Calculated properties

formula; symmetry; system; theory; result; experiment
C₄H₁₀N₁₀O₈P₂Zn₃; C2/c; -; r2SCAN+rVV10; volume 9.6 Å³ per atom; volume = 9.92 Å³/atom (296 K, diffraction)
AgNO3; R3m; electrons; r2SCAN with spin–orbit coupling; "highest power factor over relaxation time (300 K) 5.7 ×10¹⁰ W/(m K² s); highest power factor over relaxation time (600 K) 17 ×10¹⁰ W/(m K² s); highest power factor over relaxation time (900 K) 31 ×10¹⁰ W/(m K² s)"; -
MoO₃; Pc; -; r2SCAN with spin–orbit coupling; undoped Seebeck coefficient (900 K) -336 μV/K; -
HgAgLa₂CsTe₅; P2₁/c; -; r2SCAN meta-GGA; "density 6.02 g/cm³; energy above competing phases 39 meV/atom; cohesive energy 3.54 eV/atom"; -